Simulation summary

Crystal & Symmetry & Theory & Mean linear expansion coefficient α at 300 K [×10⁻⁶ K⁻¹] & Average Grüneisen parameter at 300 K & C_P(T = 300 K) [J/(mol K)] & Entropy at 298.15 K [J/(mol K)] & experiment \\
\hline
ZnCd3Se4 & Cm & PBEsol & 3.962 & 0.432 & 192.16 & 335.04 & - \\
ordered Rb₀.₇₅K₀.₂₅Br & #221 & PBEsol & 39.97 & 1.638 & 52.24 & 105.84 & - \\
Hf₂ZrB₆ & #166 & PET-OMAD-S (machine-learned potential) & 4.917 & 1.190 & 151.20 & 129.42 & - \\
rock-salt ScAs & Fm-3m & PBEsol & 10.67 & 1.531 & 47.26 & 58.54 & - \\
AlB2-type TiB2 & P6/mmm & PBEsol & 4.648 & 1.279 & 43.65 & 26.889 & linear thermal expansion coefficient 8 10⁻⁶/K, heat capacity 10.58 cal/(mol K) (298 K), standard entropy 28.49 J/(mol K) (AlB2 type, 298 K) \\
YAg & #221 & PET-OMAD-S (machine-learned potential) & 16.43 & 1.889 & 50.24 & 91.60 & - \\
RuAl2 & I4/mmm & PBEsol & 8.365 & 1.716 & 65.67 & 66.51 & RuAl2 (orthorhombic TiSi2 type, Fddd): heat capacity 62.01 J/(mol K) (ceramic, 300 K, laser flash) \\
PbF₂ & #225 & PBEsol & 25.43 & 2.573 & 75.00 & 110.52 & linear thermal expansion coefficient 29 10⁻⁶/K (β, 300 K), Grüneisen parameter 0.8 (fluorite, low-temperature limit), heat capacity 73.8 J/(mol K) (cubic, 282 K), standard entropy 114.4 J/(mol K) (beta, 298.15 K) \\